Calculated properties

Al3BN2P2 (P-4m2) (biaxial ε∥ = +2.4%, (001) plane) was studied in r²SCAN, where its frequency of the lowest Γ-point optical mode (negative values denote imaginary frequencies) equals 189.1 cm⁻¹.
Within r²SCAN, SrRu2Ge3 (Cmcm) is found to have a Fermi-level DOS projected onto Sr 4d orbitals (per eV per Sr atom) of 0.31, a Fermi-level DOS projected onto Ru 4d orbitals (per eV per Ru atom) of 0.66, a Fermi-level DOS projected onto Ge 4s orbitals (per eV per Ge atom) of 0.028 and a Fermi-level DOS projected onto Ge 4p orbitals (per eV per Ge atom) of 0.22.
Within r²SCAN-L, Bi2CdS4 (C2/m) is found to have a unit-cell parameter a of 13.170 Å, a cell parameter along the b axis of 3.997 Å, a c lattice constant of 14.900 Å and a β of 115.87 °. Measurements on it find a = 13.12, b = 3.986, c = 14.623 Å (single crystal, 296.2 K, single-crystal X-ray diffraction, on the paper's own axes).
Within r²SCAN, TiNb2Mo6 (P-1) (remark: metallic, and in good metals electrons carry most of the heat) is found to have a bulk/shear modulus ratio of 2.66, a vl of 6.09 km s⁻¹, a vt of 3.05 km s⁻¹, an average sound velocity of 3.42 km s⁻¹, a Debye temp. of 403 K and a κph,min of 1.1 W m⁻¹ K⁻¹.
Within r²SCAN, Y3Mg3Ir2Ga (P-62m) is found to have a formation enthalpy of -0.61 eV/atom.
Sn3Se4 (Pbam) was studied in r²SCAN, where its G-modulus equals 11 GPa and its Young's modulus equals 26 GPa.
Within r²SCAN+rVV10, the Ga(010)/SrF2(110) interface is found to have a vertical distance across the interface of 2.68 Å.
Within HSE06+SOC, p-type conduction in HgC4N2H4Br2 (C2/m) is found to have a thermoelectric power at 600 K and a carrier density of 1e+18 cm⁻³ of 710 μV/K, a thermoelectric power at 600 K and a carrier density of 1e+19 cm⁻³ of 511 μV/K, a thermoelectric power at 600 K and a carrier density of 1e+20 cm⁻³ of 312 μV/K and a thermoelectric power at 600 K and a carrier density of 1e+21 cm⁻³ of 110 μV/K.